According to r²SCAN, V6CrFe (C2/m, monoclinic) has a theoretical band gap of 0.00 eV.
According to HSE, K4CuNi3F12 (Im-3m, cubic) has a theoretical band gap of 4.15 eV.
At the r²SCANh level, Pb3GeO5 (P21) shows a theoretical band gap of 3.38 eV.
According to HSE, Zr4As3O (Cmmm) has a theoretical band gap of 0.00 eV.
At the HSE level, ScTi (P-3m1) (4 + 4 superlattice) shows a theoretical band gap of 0.00 eV.
At the evGW@r²SCAN level, KNaBa2Br6 (R3, rhombohedral) shows a theoretical band gap of 7.61 eV.
According to HSE, CoPd4Cu (P4/mmm) has a theoretical band gap of 0.00 eV.
According to r²SCAN+U+rVV10, CuMg5O6 (C2/m, monoclinic) has a theoretical band gap of 1.95 eV.
According to r²SCAN+rVV10, BiGaS3 (P-3m1, trigonal) has a theoretical band gap of 0.61 eV.
According to mBEEF, Cd2HfZn3 (P4/mmm, tetragonal) (on the lattice of Mg2HfZn3) has a theoretical band gap of 0.00 eV.
At the HSE level, LaBO3 (R3m) shows a theoretical band gap of 5.69 eV.
At the HSE level, Li2ZnS2 (P3m1) shows a theoretical band gap of 3.34 eV.
At the r²SCAN level, HfMnGa (Amm2) shows a theoretical band gap of 0.00 eV.
At the HSE level, Ca2TeAt2 (P-3m1, trigonal) shows a theoretical band gap of 3.20 eV.
At the HISS level, WSCl4 (P-1) (at 1.5 GPa) shows a theoretical band gap of 3.08 eV.
According to HSE, Sr2GaGeN (P21/m, monoclinic) has a theoretical band gap of 0.50 eV.
At the HSE level, a (110) slab of Ir2InGa (P4/mmm, tetragonal) (12.6 Å film) shows a theoretical band gap of 0.00 eV.
According to r²SCAN, ZrPd6Au5 (Cmmm, orthorhombic) has a theoretical band gap of 0.00 eV.
At the HSE level, C9H13NO3 (P21, monoclinic) shows a theoretical band gap of 4.60 eV.
According to RS-DDH, O (P3221) has a theoretical band gap of 8.87 eV.
According to r²SCAN, SrNbO2N (I4/mcm, tetragonal) has a theoretical band gap of 0.64 eV. Measurements on SrNbO2N (I4/mcm) find a band gap of 1.8 eV (perovskite, powder, UV-vis diffuse reflectance spectroscopy).
According to r²SCAN+U, Al2RuO5 (C2/c, monoclinic) has a theoretical band gap of 2.16 eV.
According to HSE, Sr3VSi2O8 (P-3m1, trigonal) has a theoretical band gap of 3.53 eV.
According to GGA-PBEsol, fct FePt (at 12 GPa) has a theoretical band gap of 0.00 eV.